formula, symmetry, system, theory, remark, result, expt.
NaScAg₂Cl₆, R3, -, HSE, -, computed minimum direct energy gap 4.595 eV, -
CaGa2As2, R-3m, -, evGW@r2SCAN, -, computed minimum direct energy gap 0.694 eV, -
CFN, I4mm, -, HSE06+D3, -, computed minimum direct energy gap 7.860 eV, -
zinc-blende BeO, -, "(110) surface, film thickness 5.4 Å", HISS, -, computed minimum direct energy gap 8.109 eV, "bulk BeO (wurtzite, P63mc): band gap = 10.6 eV"
Ca₃CdS₄, Pmmm, -, r2SCANh, -, computed minimum direct energy gap 3.339 eV; median of the energy distribution of optical transitions 7.092 eV, -
SiCl₄, I-43m, pressure: 0.5 GPa, r2SCAN+rVV10, -, computed minimum direct energy gap 6.444 eV, -
Cu₂ZnSnS₄, Pmn2₁, pressure: 12 GPa, HSE, -, computed minimum direct energy gap 1.732 eV; median of the energy distribution of optical transitions 7.006 eV, -
Ga₂B₃N₅, Cm, -, GLLB-SC, -, computed minimum direct energy gap 5.401 eV, -
In2Ga3As4Sb, R3m, on the lattice of In2Ga3P4Sb, HSE, -, computed minimum direct energy gap 0.497 eV, -
K2HgSiSe4, I-42m, -1.2% uniaxial strain along [001], HSE, -, computed minimum direct energy gap 2.927 eV, -
ZnHfO₃, R3c, -, GGA-PBEsol, -, computed minimum direct energy gap 3.531 eV, -
CaO₂, Pna2₁, -, HSE, -, computed minimum direct energy gap 5.935 eV, -
BaCO3, R3m, +1% biaxial strain in the (0001) plane, GGA-PBEsol, -, computed minimum direct energy gap 4.748 eV, -
Rb₂LiAgBr₂Cl₂, Pmm2, -, r²SCAN, -, computed minimum direct energy gap 3.584 eV, -
CsHS, I4/m, -, r²SCAN, -, computed minimum direct energy gap 3.895 eV, -
C₆Br₄O₆Ru₂, C2/m, pressure: 4 GPa, GW (G0W0 from HSE06), -, computed minimum direct energy gap 4.815 eV, -
SrAg₂SnS₄, I222, -2.4% [010] uniaxial strain, HSE, -, computed minimum direct energy gap 2.016 eV, -
AuCdI₃, C2/m, -, N12-SX, -, computed minimum direct energy gap 1.853 eV, -
Ga₃AlAsSb₃, Pmm2, -, rev-vdW-DF2, -, computed minimum direct energy gap 0.163 eV, -
In2AlGaS4, C2, -, HSE, -, computed minimum direct energy gap 1.284 eV, -
SiGeO₄, Cmmm, "(010) surface, film thickness 9.2 Å", r2SCAN+rVV10, -, computed minimum direct energy gap 2.604 eV, -
InPS4, I-4, -, HSE, -, computed minimum direct energy gap 3.653 eV, band gap = 3.44 eV
MoW₂Se₄Te₂, P3m1, -, r2SCAN+rVV10, -, computed minimum direct energy gap 0.937 eV, -
SrTiO₃, R-3, -, WC, -, computed minimum direct energy gap 3.705 eV, "SrTiO3 (cubic perovskite): smallest direct gap = 3.75 eV (298 K, Gamma-Gamma)"
TiAsO4F, C2/m, on the lattice of HfAsO4F, r²SCAN, doubtful: this method may have relaxed the cell to another structure than the given one, computed minimum direct energy gap 3.012 eV, -
AuAgF6, P312, -, r2SCAN50, -, computed minimum direct energy gap 3.702 eV, -
Hf3Pt2SSe9, P3m1, -0.5% uniaxial strain along [1-100], HSE, -, computed minimum direct energy gap 1.641 eV, -
BaZnO₂, P3₁21, under biaxial strain of -0.8% in the (10-10) plane, DSH, -, computed minimum direct energy gap 5.201 eV, -
CuNCO, P2₁/m, under biaxial strain of -1.5% in the (001) plane, HSE06+D3, -, computed minimum direct energy gap 4.409 eV; direction-averaged hole mass mh (harmonic mean) 1.632 m₀; strain energy Es 0.574 meV/atom; ⟨σ∥⟩ (tension positive) -0.291 GPa, -
ZnO, P6₃mc, -, r²SCAN, -, computed minimum direct energy gap 1.179 eV, "ZnO (adamantine, P63mc): band gap = 3.3 eV (300 K)"
Sr₂Te₃, P-1, -, HSE, -, computed minimum direct energy gap 1.363 eV, -
Pb4CdSTe4, R-3m, +3% uniaxial strain along [1-100], r²SCAN, -, computed minimum direct energy gap 0.955 eV, -